YbCuGa3 (C2/m)
functional: DFT-r2SCAN
atomic volume: 17.8 Å3/atom
experiment: volume = 18.91 Å³/atom (296 K, diffraction)

Rb2NaPuBr6 (P21/c)
functional: r²SCAN+rVV10
elastic stiffness C11: 20.5 GPa
elastic stiffness C12: 16.5 GPa
elastic stiffness C13: 13.7 GPa
elastic stiffness C22: 30.5 GPa
elastic stiffness C23: 12.0 GPa
elastic stiffness C33: 34.4 GPa

inverse Heusler Fe2RuSi
functional: DFT-r2SCAN
site-resolved magnetic moment (Ru): 0.38 μ_B
site-resolved magnetic moment (Si): -0.06 μ_B

BaAu2ZnAl (I-4m2)
functional: DFT-r2SCAN
plasma energy ħω_p: 4.86 eV
square root of the mean-square Fermi velocity: 6.64 ×10⁵ m/s
resistivity–mean free path product (ρλ): 14.9 ×10⁻¹⁶ Ω m²
ħω_p,min: 3.31 eV
highest plasma frequency ω_p in any direction: 5.47 eV
best-axis ρλ: 11.7 ×10⁻¹⁶ Ω m²

non-crystalline ZnO-Ga2O3-ZrO2 (molar ratio 65.5:17:17.5)
functional: r²SCAN with HSE06's shift
remark: a learned potential made the glass
refractive index at a wavelength of 633 nm: 2.007

tetragonal PdAu2O4 (#130)
functional: DFT-r2SCAN
remark: metallic, and in good metals electrons carry most of the heat
B/G: 3.66
longitudinal speed of sound: 4.56 km s⁻¹
S-wave velocity V_S: 2.04 km s⁻¹
average acoustic velocity: 2.30 km s⁻¹
Debye temperature: 293 K
minimum lattice thermal conductivity κ_min: 0.88 W/(m·K)

non-crystalline Zn0.78In0.22O1.11
functional: r²SCAN+rVV10
remark: a learned potential made the glass
dielectric constant (electronic part): 4.45
static dielectric constant: 12.8

orthorhombic CaLaPtCu (#38)
functional: DFT-r2SCAN
density of electronic states at ε_F: 0.69 per eV per atom

scheelite-type ScVO4, vanadium interstitial, optimal growth conditions for forming the defect
functional: r²SCAN with HSE06 band edges
remark: further charges may be stable
defect formation energy at the valence band maximum (q = +4): -7.04 eV
defect formation energy at the valence band maximum (q = +3): -5.37 eV
defect formation energy at the valence band maximum (q = +2): -3.13 eV
defect formation energy at the valence band maximum (q = +1): -0.50 eV

trigonal RbScVCl6 (#163)
functional: DFT-HSE06
largest magnitude of the magnetisation integrated over one V-centred atomic sphere: 2.50 μ_B

monoclinic YAg2ScSe4 (#10)
functional: DFT-r2SCAN
elastic stiffness C44: 32.4 GPa
elastic stiffness C55: 15.5 GPa
elastic stiffness C66: 7.9 GPa
elastic stiffness C15: 5.1 GPa
elastic stiffness C25: 2.9 GPa
elastic stiffness C35: -14.1 GPa

orthorhombic BaReO3 (#58), (100) face
functional: DFT-r2SCAN
surface ionization potential: 2.79 eV

tetragonal Cu2GeTe4 (#121)
functional: r²SCAN+rVV10
plasma energy ħω_p: 3.57 eV
square root of the mean-square Fermi velocity: 4.86 ×10⁵ m/s
resistivity–mean free path product (ρλ): 20.5 ×10⁻¹⁶ Ω m²
ħω_p,min: 3.43 eV
highest plasma frequency ω_p in any direction: 3.83 eV
best-axis ρλ: 18.5 ×10⁻¹⁶ Ω m²

orthorhombic ordered Cs0.5Na0.5AgI2 (#23)
functional: r²SCAN+rVV10
formation energy from the elements: -0.89 eV per atom

non-crystalline N40O20Si40, Cl_i center
functional: DFT-HSE06
remark: this method failed its lab check in oxides; a learned potential made the glass
site-to-site standard deviation of the ε(+1/0) transition level relative to the valence band maximum: 0.79 eV
site-to-site standard deviation of the ε(0/-1) transition level relative to the valence band maximum: 0.59 eV
site-to-site standard deviation of the ε(+1/-1) transition level relative to the valence band maximum: 0.58 eV

Pd3In2 (I4/mmm)
functional: PET-OMat-S (machine-learned potential)
lowest optical-branch frequency at the BZ center (negative for an imaginary mode): 76.60 cm^-1

tetragonal PrCoSi (#129)
functional: DFT-r2SCAN
remark: doubtful
formation energy from the elements: -0.75 eV per atom

tetragonal VCo5Ga2 (#139)
functional: r²SCAN + spin-orbit coupling
total spin magnetisation (μ₀M_spin): 0.91 T

orthorhombic Sr6CuGa (#38)
functional: DFT-r2SCAN
remark: elastically unstable
density ρ: 2.94 g/cm^3

orthorhombic LaZn4 (#63)
functional: DFT-r2SCAN
electric field gradient (EFG) V_zz at lanthanum nuclei: 5.03 ×10²¹ V/m²
lanthanum electric field gradient (EFG) asymmetry parameter: 0.11
magnitude of C_Q(La): 25.1 MHz
position of the highest-frequency peak in the lanthanum NQR spectrum: 5.36 MHz

tetragonal BeZnSi2As4 (#82)
functional: HSE06 + spin-orbit coupling
intrinsic carrier density at 900 K: 3e+15 cm⁻³

monoclinic Mg8Au2Sn (#8), tin-119 Mössbauer spectra
functional: DFT-r2SCAN
δ(Sn) relative to CaSnO3 or SnO2: 1.94 mm/s
Sn quadrupole splitting: -0.26 mm/s
electric field gradient (EFG) V_zz at tin nuclei: 3.06 ×10²¹ V/m²
tin electric field gradient (EFG) asymmetry parameter: 0.48

orthorhombic Fr2BeH4 (#62)
functional: DFT-HSE06
computed lowest direct bandgap: 5.10 eV
computed band gap with SOC: 5.01 eV
computed SOC-corrected minimum direct gap: 5.05 eV

cubic H8As2ClF (#216)
functional: DSH
computed minimum direct band gap: 7.598 eV